Rb3Ag2CeF9 [P-3m1] by r2SCAN with spin–orbit coupling => r2SCAN gap with the coupling 0.15 eV
BaMgSi [P4/nmm] by HSE06 with spin–orbit coupling => undoped Seebeck coefficient with scattering by density of states (300 K) 3 μV/K, undoped Seebeck coefficient with scattering by density of states (600 K) -3 μV/K, undoped Seebeck coefficient with scattering by density of states (900 K) -10 μV/K
monoclinic HfPbK2Te4 [P2/m] by r2SCAN+rVV10 => energy above hull 6 meV/atom, cohesive energy 3.71 eV/atom, density 5.86 g/cm³, formation energy with spin-orbit coupling -0.969 eV/atom
cubic CuFeHf2 [Fm-3m] by PET-OMat-S (machine-learned potential) => lowest optical phonon at the zone centre (negative if imaginary) 113.1 cm⁻¹
hexagonal Ni3Fe [P-6m2] by DFT-r2SCAN => reflectance (450 nm) 62 %, reflectance (550 nm) 67 %, reflectance (633 nm) 70 %, reflectance (650 nm) 70 %
tetragonal Zn2PdCuTi8 [I4/mmm] by PET-OMAD-S (machine-learned potential) => energy of formation -0.23 eV per atom
tetragonal Ni3P (100) on cubic SnF3 (100) by r2SCAN+rVV10 => shortest distance across 2.00 Å, interface dipole -0.62 eV
monoclinic BiBaBS4 [C2/m] by DFT-HSE06 => calculated smallest direct gap 3.014 eV [experiment: band gap = 2.34 eV (experimental value quoted from Geng et al.)]
LiSr3NbO6 [R-3c] by DFT-r2SCAN => Frohlich coupling (hole) 5.7, Frohlich coupling (electron) 3.8
Ag8TiS6 [Pna21] by DFT-r2SCAN => bulk over shear modulus 6.01, longitudinal sound speed 3.22 km/s, transverse sound speed 1.19 km/s, mean sound speed 1.35 km/s, Debye temperature 148 K, minimum lattice thermal conductivity 0.42 W/(m K)
tetragonal LaI2 [I4/mmm] by r2SCAN+rVV10 => shear modulus 17.7 GPa, Young's modulus 43.3 GPa, Poisson ratio 0.22, density 6.01 g/cm³, hydrostatic bulk modulus 21.6 GPa, universal anisotropy index 2.1
K2Pb(OH)6 [R-3], holes by HSE06 with spin–orbit coupling => Seebeck coefficient at 900 K (doping 1e+18 per cm³) 853 μV/K, Seebeck coefficient at 900 K (doping 1e+19 per cm³) 655 μV/K, Seebeck coefficient at 900 K (doping 1e+20 per cm³) 456 μV/K, Seebeck coefficient at 900 K (doping 1e+21 per cm³) 256 μV/K